Simulation summary

## orthorhombic PdF₂ (palladium(II) fluoride) (Pbca, #61)
r²SCAN linear response, Monte Carlo results
antiferromagnetic ordering temperature T_N from linear-response exchange parameters: 361 K
measured: PdF2 (cubic (fluorite-type), Pa-3): Néel temperature = 190 K

## tetragonal Cl2 Fe2 O5 Sr3 (I4/mmm, #139)
r²SCAN linear response, Monte Carlo results
antiferromagnetic ordering temperature T_N from linear-response exchange parameters: 577 K
measured: Néel temperature = 590 K (by neutron diffraction, on a powder)

## cubic perovskite SrTcO₃
r²SCAN linear response, Monte Carlo results
antiferromagnetic ordering temperature T_N from linear-response exchange parameters: 914 K
measured: Néel temperature = 1023 K

## orthorhombic perovskite NdCuO₃
r²SCAN linear response, Monte Carlo results
antiferromagnetic ordering temperature T_N from linear-response exchange parameters: 732 K

## tetragonal Co1 F6 K2 Pt1 (P4/m, #83)
r²SCAN linear response, Monte Carlo results
antiferromagnetic ordering temperature T_N from linear-response exchange parameters: 415 K